Computed values

Crystal; Space group; Case; Functional; Remark; Volume [Å³/atom]; experiment
tetragonal CaGe₂PtRh; I4̄m2, tetragonal; -; DFT (r2SCAN); -; 18.1; -
orthorhombic CsHgTe; Immm, orthorhombic; -; r2SCAN+rVV10; -; 39.9; -
monoclinic AsGa₈Mg₁₆N₃₂P₇; Cm, monoclinic; -; r2SCANh; -; 11.0; -
face-centered cubic gold; -; +1.2% uniaxial strain along [110]; EAM (force field); -; 17.0; unstrained Au (Fm-3m): volume = 16.88 Å³/atom (293 K, diffraction)
Na3LiCe2O6; C2/m; -; DFT (r2SCAN); -; 13.8; -
tetragonal BCuHgSe₄Zn; I4̄, tetragonal; -; DFT (PBEsol); -; 20.5; -
monoclinic C₅FeO₅; C2/c, monoclinic; at 3 GPa; HSE06+D3; -; 13.3; C5FeO5 (C2/c) at ambient pressure: volume = 16.01 Å³/atom (diffraction)
orthorhombic TlMgPO₄·6H₂O; Pmn2₁, orthorhombic; -; r2SCAN+rVV10; -; 9.2; -
Si5C; P3m1; -; vdW-DF2; -; 17.9; -
tetragonal Al₂Ba₃Se₆; I4/mmm, tetragonal; -; DFT (r2SCAN); -; 29.2; -
monoclinic Y₂Zr₂O₇ (yttrium zirconate); C2/m, monoclinic; -; DFT (r2SCAN); -; 16.3; -
trigonal PdC (palladium monocarbide); P3̄, trigonal; -; r2SCAN+rVV10; -; 12.0; -
rhombohedral AuF₆V; R3̄, rhombohedral; -; DFT (PBEsol); -; 14.0; -
orthorhombic In₂RhY₅; Pbam, orthorhombic; -; DFT (r2SCAN); -; 27.2; -
monoclinic NO₅PrSrTc₂; C2, monoclinic; -; DFT (r2SCAN); -; 12.4; -
monoclinic HfNi₃O₅; Pc, monoclinic; -; r2SCAN+U; -; 10.4; -
monoclinic Li₅O₆Re; C2/m, monoclinic; -; DFT (r2SCAN); -; 8.5; volume = 8.70 Å³/atom (diffraction)
orthorhombic NiV₂; Fmmm, orthorhombic; +2% biaxial strain in the (010) plane; hybrid DFT (HSE06); -; 12.2; -
cubic Fe₇Ge; Fm3̄m, cubic; -; r2SCAN+rVV10; -; 12.0; -
Na5RhO4; C2/m; -; DFT (r2SCAN); -; 14.2; -
rhombohedral InSSbSn; R3m, rhombohedral; -; DFT (PBEsol); -; 29.8; -
PuCd3; Pm-3m; -; TM; not the ground state; 23.9; -
monoclinic P₃S₂TeY₆; C2/m, monoclinic; -; DFT (r2SCAN); -; 23.4; -
monoclinic AgBiO₂; C2/m, monoclinic; -; hybrid DFT (HSE06); -; 19.1; -
tetragonal BiFNiPb; P4/nmm, tetragonal; -; DFT (PBEsol); -; 20.0; -
orthorhombic Hf₂In₂Ir₂PdTiZn; Amm2, orthorhombic; -; PET-MAD-S 1.6 (machine-learned potential); -; 17.4; -
Ce3Be2Si4; C2/m; -; DFT (r2SCAN); -; 19.5; -
NaCl-type cadmium telluride; -; -; DFT (LDA); -; 25.9; CdTe (F-43m): volume = 34.01 Å³/atom (diffraction)
tetragonal BaMoO₄ (barium molybdate); I4₁/amd, tetragonal; -; r2SCAN+rVV10; -; 18.8; BaMoO4 (I41/a): volume = 16.67 Å³/atom (298 K, diffraction)
PdCo2Pt5Ni2; P2/m; -2% uniaxial strain along [100]; DFT (PBEsol); -; 13.2; -
triclinic C₂₈H₃₄N₄O₄; P1̄, triclinic; -; r2SCAN+rVV10; -; 8.6; -
orthorhombic AuSiSrZn₂; Fmm2, orthorhombic; -; vdW-DF; -; 21.4; -